Simulation summary

Compound	Space group	System	measured	Theory	Result
triclinic PdGe$_{13}$Si$_{17}$P	P1, No. 1	-	-	r²SCAN	energy above the convex hull 62 meV atom⁻¹; E$_{coh}$ 4.27 eV atom⁻¹; DOS at E$_{F}$ 0.14 per eV per atom; band value of the electronic specific heat coefficient 10.9 mJ/(mol K²); mass density 3.85 g/cc
monoclinic Co$_{5}$Ni	Pm, No. 6	-	-	PBEsol+DMFT	coefficient of the T-linear term in the electronic heat capacity 101.16 mJ/(mol K²)
ZrTi3N4	Cmmm	-	-	r²SCAN	energy above the convex hull 53 meV atom⁻¹; E$_{coh}$ 6.75 eV atom⁻¹; DOS at E$_{F}$ 0.42 per eV per atom; band value of the electronic specific heat coefficient 7.84 mJ/(mol K²); mass density 5.94 g/cc
monoclinic bismuth oxyselenide (Bi2O2Se)	C2/c, No. 15	-	Bi2O2Se (I4/mmm): standard entropy 180 J/(mol K) (at 298 K, from decomposition pressures)	r²SCAN+rVV10	lattice vibrational entropy at 50 K 33.0 J/(mol K); lattice vibrational entropy at 100 K 75.0 J/(mol K); lattice vibrational entropy at 200 K 136.5 J/(mol K); lattice vibrational entropy at 298 K 180.0 J/(mol K); lattice vibrational entropy at 600 K 262.0 J/(mol K); lattice vibrational entropy at 1000 K 325.0 J/(mol K)
monoclinic indium digermanate (In2Ge2O7)	C2/m, No. 12	temperature: 300	-	PET-OMat, anharmonic (SCPH), at 300 K, on a structure that the potential relaxed and DFT didn't	SCPH atomic volume at room temperature using a machine learning interatomic potential 13.58 Å3/atom; vibrational entropy at room temperature from SCPH with a machine-learning potential 234 J/(mol K)
monoclinic PbCeCuS$_{4}$	P2$_{1}$/m, No. 11	-	-	r²SCAN	energy above the convex hull 48 meV atom⁻¹; E$_{coh}$ 4.33 eV atom⁻¹; DOS at E$_{F}$ 0.37 per eV per atom; band value of the electronic specific heat coefficient 6.09 mJ/(mol K²); mass density 5.92 g/cc; formation energy with SOC -1.080 eV atom⁻¹
CrZnAl2	P4/mmm	-	-	r²SCAN	energy above the convex hull 31 meV atom⁻¹; E$_{coh}$ 3.17 eV atom⁻¹; DOS at E$_{F}$ 0.33 per eV per atom; band value of the electronic specific heat coefficient 3.12 mJ/(mol K²); mass density 4.92 g/cc
monoclinic Pt$_{4}$GaSi$_{3}$	Pm, No. 6	-	-	r²SCAN	energy above the convex hull 0.0 meV atom⁻¹; E$_{coh}$ 5.68 eV atom⁻¹; DOS at E$_{F}$ 0.20 per eV per atom; band value of the electronic specific heat coefficient 3.84 mJ/(mol K²); mass density 12.74 g/cc; formation energy with SOC -0.711 eV atom⁻¹
Ca2RhGe	Amm2	-	-	r²SCAN	energy above the convex hull 90 meV atom⁻¹; E$_{coh}$ 4.01 eV atom⁻¹; DOS at E$_{F}$ 0.52 per eV per atom; band value of the electronic specific heat coefficient 4.92 mJ/(mol K²); mass density 4.35 g/cc
hexagonal Zr$_{6}$CrSb$_{2}$	P-62m, No. 189	uniaxial strain ε = -0.5% along [1-100]	-	PBEsol+DMFT	coefficient of the T-linear term in the electronic heat capacity 17.910 mJ/(mol K²)
hexagonal GaMo$_{3}$Se$_{3}$	P6$_{3}$/m, No. 176	-	-	r²SCAN	energy above the convex hull 115 meV atom⁻¹; E$_{coh}$ 4.35 eV atom⁻¹; DOS at E$_{F}$ 0.015 per eV per atom; band value of the electronic specific heat coefficient 0.28 mJ/(mol K²); mass density 6.59 g/cc
orthorhombic ThTaN$_{3}$	Pnma, No. 62	-	-	r²SCAN, quasi-harmonic to first order, at constant pressure, with the electrons' part, if any	heat capacity at constant pressure at room temperature (r2SCAN) 101.0 J/(mol K)
Ni2Cu3Zn4	C2/m	-	-	r²SCAN	energy above the convex hull 22 meV atom⁻¹; E$_{coh}$ 3.13 eV atom⁻¹; DOS at E$_{F}$ 0.29 per eV per atom; band value of the electronic specific heat coefficient 6.12 mJ/(mol K²); mass density 8.80 g/cc
orthorhombic Ba$_{4}$In$_{3}$Sn	Pmm2, No. 25	-	-	r²SCAN	energy above the convex hull 49 meV atom⁻¹; E$_{coh}$ 2.96 eV atom⁻¹; DOS at E$_{F}$ 0.62 per eV per atom; band value of the electronic specific heat coefficient 11.76 mJ/(mol K²); mass density 5.09 g/cc; formation energy with SOC -0.635 eV atom⁻¹
L21 Ni$_{2}$CuSb	-	(110) surface plane, 4.2 Å thin film	-	PBEsol+DMFT	coefficient of the T-linear term in the electronic heat capacity 13.080 mJ/(mol K²)
hexagonal cadmium monoxide (CdO)	P6$_{3}$/mmc, No. 194	-	CdO (B1, Fm-3m): heat capacity 43.43 J/(mol K) (298 K); CdO (NaCl type, Fm-3m): linear thermal expansion coefficient 13.4 10⁻⁶/K (mean coefficient on heating, labelled alpha-1000); CdO (rock-salt): standard entropy 54.8 J/(mol K) (298 K)	PET-OMAD-S (machine-learned potential)	lowest Γ-point phonon frequency excluding acoustic modes (imaginary reported as negative) 90.83 cm-1; average linear CTE at room temperature 9.760 ppm/°C; macroscopic Grüneisen parameter at room temperature 1.424; C$_{P}$(T = 300 K) 44.26 J/(mol K); entropy (298.15 K) 57.08 J/(mol K)
monoclinic zinc carbazate (ZnC2O4N4H6)	Pc, No. 7	-	-	r²SCAN+rVV10	C$_{V}$,m at 50 K 36 J/(mol K); C$_{V}$,m at 100 K 83 J/(mol K); C$_{V}$,m at 200 K 141 J/(mol K); C$_{V}$,m at 298 K 185 J/(mol K); C$_{V}$,m at 600 K 279 J/(mol K); C$_{V}$,m at 1000 K 338 J/(mol K)
trigonal MoPt$_{2}$Se$_{3}$Te$_{3}$	P3m1, No. 156	-	-	PBEsol+DMFT	coefficient of the T-linear term in the electronic heat capacity 17.217 mJ/(mol K²)
LaYSe2	P4/mmm	-	-	PBEsol	average linear CTE at room temperature 12.29 ppm/°C; macroscopic Grüneisen parameter at room temperature 1.875; C$_{P}$(T = 300 K) 99.80 J/(mol K); entropy (298.15 K) 156.96 J/(mol K)
BIBO (BIBO) (BiB3O6)	-	-	linear thermal expansion coefficient 50.4 10⁻⁶/K (along b, 298.15 to 572.65 K, principal coefficient α2), heat capacity 169 J/(mol K) (323 K)	r²SCAN	lowest Γ-point phonon frequency excluding acoustic modes (imaginary reported as negative) 134.9 cm-1; average linear CTE at room temperature 13.62 ppm/°C; macroscopic Grüneisen parameter at room temperature 0.542; C$_{P}$(T = 300 K) 142.8 J/(mol K); entropy (298.15 K) 149.8 J/(mol K)
tetragonal CaAu$_{6}$Si$_{2}$	P4/mmm, No. 123	-	-	r²SCAN	energy above the convex hull 2 meV atom⁻¹; E$_{coh}$ 3.87 eV atom⁻¹; DOS at E$_{F}$ 0.28 per eV per atom; band value of the electronic specific heat coefficient 5.94 mJ/(mol K²); mass density 12.85 g/cc; formation energy with SOC -0.326 eV atom⁻¹
hexagonal NiZn$_{2}$Al$_{6}$	P-62m, No. 189	(10-10) surface plane, 6.0 Å thin film	-	PBEsol+DMFT	coefficient of the T-linear term in the electronic heat capacity 7.560 mJ/(mol K²)
orthorhombic CrGe$_{2}$	Pnma, No. 62	-	-	PBEsol+DMFT	coefficient of the T-linear term in the electronic heat capacity 2.118 mJ/(mol K²)
tetragonal LaMg$_{3}$Rh$_{4}$	P4/mmm, No. 123	-	-	r²SCAN	energy above the convex hull 52 meV atom⁻¹; E$_{coh}$ 4.35 eV atom⁻¹; DOS at E$_{F}$ 0.55 per eV per atom; band value of the electronic specific heat coefficient 10.40 mJ/(mol K²); mass density 7.76 g/cc